DFT results

Calculations on tetragonal intermetallic Ti2Pd3Ag [P4mm, No. 99] with DFT-r2SCAN yield a distance between the nearest titanium and palladium atoms of 2.62 Å and a distance between the nearest palladium and silver atoms of 2.78 Å. Calculations on orthorhombic Cu2CdGeSe2Te2 [Fmm2, No. 42] with DFT-HSE06 yield a calculated minimum vertical band gap of 0.605 eV. With DFT-r2SCAN, we obtain for a P atom occupying an O lattice site (site 2 of 3) in orthorhombic barium scandium oxide Ba2Sc2O5 [Pbam, No. 55] (1 in 20) a net spin magnetisation per cell of 1 μ_B and a maximum spin magnetic moment on a single atom of 0.503 μ_B. With HSE06 + spin-orbit coupling, we obtain for holes in Hg(NO3)(OH) [P21/c] (remark: The holes are so heavy that they may hop rather than move in bands, which the calculation assumes) a (PF/τ)_max (300 K) of 11 ×10¹⁰ W/(m K² s), a (PF/τ)_max (600 K) of 13 ×10¹⁰ W/(m K² s) and a (PF/τ)_max (900 K) of 12 ×10¹⁰ W/(m K² s). With r2SCAN+DMFT on the frontier bands at 600 K, paramagnetic, we obtain for pyrochlore Lu2Ru2O7 (bands: r2scan, kelvin: 600) a PM-phase bandgap Eg with the frontier bands treated in DMFT of 1.2 eV and a long-lived local moment along one axis from paramagnetic DMFT on the frontier bands of 2 μ_B. Calculations on orthorhombic CdGaON [Pca21, No. 29] (at 300 K) with DFT-r2SCAN yield an a-axis κph within one 100 nm crystallite of 6.0 W/mK, a lattice thermal conductivity along the b axis within a single 100 nm grain of 6.2 W/mK and a c-axis lattice thermal conductivity of a single 100 nm grain of 8.5 W/mK. Calculations on PdAuTe4 [P-3m1] with DFT-r2SCAN yield an rms group velocity of electrons at the Fermi energy of 8.18 10⁵ m/s, an unscreened plasma frequency along a of 6.56 eV, a plasma energy along the b direction of 6.56 eV and a c-axis plasma frequency of 6.92 eV. Calculations on monoclinic lithium plutonium bromide LiPuBr5 [C2/c, No. 15] with r2SCAN+rVV10 yield a distance to the convex hull of 71 meV atom⁻¹, an atomization energy per atom of 3.38 eV atom⁻¹, a crystal density of 4.63 g/cc and a heat of formation with spin-orbit effects included of -1.572 eV atom⁻¹. With r2SCAN+rVV10, we obtain for rhombohedral scandium(III) bromide (ScBr3) [R-3, No. 148] a modulus of rigidity (G) of 9.9 GPa, a Young's modulus of elasticity of 24.7 GPa, a transverse contraction ratio of 0.25, a crystal density of 3.95 g/cc, a bulk modulus of 15.3 GPa and an A^U of 1.3. As measured, ScBr3 (R-3) has a density of 3.93 g/cm³. Calculations on a Cl atom occupying an O lattice site in monoclinic stannic sulfite (Sn(SO3)2) [P21/c, No. 14] (site 4e at 0.09 0.08 0.75) with r2SCAN with HSE06 band edges yield a zero-phonon transition energy for electron capture by the q = +1 defect of 2.26 eV, a Franck-Condon shift dFC for capture of an electron by a center of charge +1 of 1.87 eV, a mean phonon energy ħω for electron capture at q = +1 of 43 meV, a Huang–Rhys factor (lower bound) for electron capture in the +1 charge state of 43.3 and a classical energy barrier to non-radiative electron capture by the defect in charge state +1 of 0.02 eV. With DFT-r2SCAN, we obtain for BiPd3O6 [Cmmm] a crystal density of 8.37 g/cc, a ΔE vs. competing phases of 35 meV atom⁻¹, an atomization energy per atom of 3.87 eV atom⁻¹ and an electronic DOS g(EF) of 0.24 per eV per atom. Calculations on Eu5Cd2Sb5F [Cmcm] with r2SCAN+rVV10 yield a Sb 5s electron count per atom (filled states) of 1.5, a DOS-weighted average of E − EF over occupied Sb 5s states of -9.50 eV, a Sb 5p electron count per atom (filled states) of 3.8, a DOS-weighted average of E − EF over occupied Sb 5p states of -2.57 eV, a F 2p electron count per atom (filled states) of 5.5 and a DOS-weighted average of E − EF over occupied F 2p states of -7.09 eV. With DFT-r2SCAN, we obtain for rhombohedral scandium carbide Sc5C [R-3m, No. 166] a modulus of rigidity (G) of 37.5 GPa, a Young's modulus of elasticity of 95.0 GPa, a transverse contraction ratio of 0.27, a crystal density of 3.02 g/cc, a bulk modulus of 67.3 GPa and an A^U of 1.8. With DFT-HSE06, we obtain for the triclinic lanthanum molybdenum oxide La5Mo2O12 (010) surface [P1, No. 1] (top layer O (out of 4 O), then LaMo2O4, from the bulk band edges) a conduction band minimum below the vacuum level of 3.6 eV. Calculations on the tetragonal intermetallic TiFePt2 (001) surface [I4/mmm, No. 139] (top layer a half layer of Pt, then TiFe) with DFT-r2SCAN yield a vertical relaxation of surface platinum (negative towards the centre of the slab) of -0.22 Å. With r2SCAN with HSE06 band edges, we obtain for a Sn atom occupying an As lattice site in monoclinic Ba3As2P4O16 [C2/c, No. 15] (remark: further charges may be stable) a trap level Et − Ev (−/+) of 2.33 eV and a trap depth Ec − Et (−/+) of 3.83 eV. Calculations on hexagonal dysprosium platinum arsenide DyPtAs [P63/mmc, No. 194] with DFT-r2SCAN yield a pressure shift rate of the highest-frequency vibrational mode of 3.2 cm-1/GPa, a γi of the highest-frequency mode of 1.69, a minimum mode Grüneisen parameter γ_min (ω ≥ 50 cm-1) of 1.3 and an elastic bulk modulus of 117 GPa. With DFT-r2SCAN, we obtain for La2AlSi2 [Pbam] a La 5d partial density of states at the Fermi level per eV per La atom of 0.49, a La 4f partial density of states at the Fermi level per eV per La atom of 0.082, an Al 3p partial density of states at the Fermi level per eV per Al atom of 0.21 and a Si 3p partial density of states at the Fermi level per eV per Si atom of 0.14. Calculations on monoclinic C5H4Br2OS2 [C2/c, No. 15] (at 4 GPa) with GLLB-SC yield a calculated bandgap of 3.1 eV. Calculations on tetragonal sodium manganese indium chloride NaMnInCl6 [P42nm, No. 102] with r2SCAN+U+rVV10 yield a mean Bader charge on sodium atoms of 0.88 e, a mean Bader charge on manganese atoms of 1.48 e, a mean Bader charge on indium atoms of 1.77 e and a mean Bader charge on chlorine atoms of -0.69 e. Calculations on a F atom occupying a S lattice site in α-mercury(II) sulfide (in the growth that favours it most) with r2SCAN+rVV10 with HSE06 band edges yield an energy of formation for net charge +1 with the electron chemical potential at the VBM of -0.36 eV, an energy of formation for net charge 0 with the electron chemical potential at the VBM of 1.48 eV and an energy of formation for net charge -1 with the electron chemical potential at the VBM of 2.34 eV. With DFT-r2SCAN, we obtain for rhombohedral intermetallic CsGa7 [R-3m, No. 166] an atomic volume of 23 Å³/atom. When CsGa7 (R-3m) is measured, the volume is 22.97 Å³/atom (diffraction). With DFT-HSE06, we obtain for orthorhombic lithium barium cerium oxide LiBaCeO3 [Cmcm, No. 63] a maximum absolute local magnetic moment on Ce (atomic-sphere integration) of 0.93 μ_B. Calculations on L21 NbRu2Al (+1% uniaxial strain along [111]) with DFT-HSE06 yield a min. optical phonon freq. at Γ (imag. as negative) of 203.9 1/cm. With PET-OMat-S (machine-learned potential), we obtain for orthorhombic scandium nickel germanide Sc2Ni2Ge [Immm, No. 71] a min. optical phonon freq. at Γ (imag. as negative) of 89.04 1/cm. Calculations on trigonal barium tin vanadium oxide BaSnV2O8 [P-3m1, No. 164] with BEEF-vdW (remark: without LO-TO splitting) yield an ω_max(Γ) of 931 1/cm. Calculations on hexagonal silver gold gallium oxide AgAuGa2O4 [P-6m2, No. 187] with DFT-r2SCAN yield an atomic volume of 12 Å³/atom. Calculations on orthorhombic intermetallic AgAl [Pmmn, No. 59] with DFT-r2SCAN yield a volume-normalised absorption cross-section of a small spherical particle in water over 400–700 nm of 8.3 μm²/μm³ and a volume-normalised absorption cross-section of a small spherical particle in water over 700–1350 nm of 3.2 μm²/μm³. With DFT-r2SCAN, we obtain for monoclinic niobium tungsten boride Nb3WB4 [Pm, No. 6] a bulk modulus of 294 GPa. With DFT-r2SCAN, we obtain for tetragonal intermetallic Pt5Zn4Ga [P4/mmm, No. 123] (remark: metallic, and in good metals electrons carry most of the heat) a bulk/shear modulus ratio of 2.87, a longitudinal wave velocity of 4.36 km/s, a transverse elastic wave velocity vt of 2.12 km/s, a mean acoustic wave velocity of 2.39 km/s, a θ_Debye of 293 K and a minimum phonon thermal conductivity of 0.81 W/mK. Calculations on trigonal thallium nickel platinum selenide Tl2NiPt3Se6 [P-3m1, No. 164] with DFT-r2SCAN yield a distance to the convex hull of 8 meV atom⁻¹, an atomization energy per atom of 3.91 eV atom⁻¹, a crystal density of 9.24 g/cc and a heat of formation with spin-orbit effects included of -0.456 eV atom⁻¹. With DFT (LDA), we obtain for the orthorhombic molybdenum hemicarbide (102) surface a γ_surf of 3.2 J m⁻².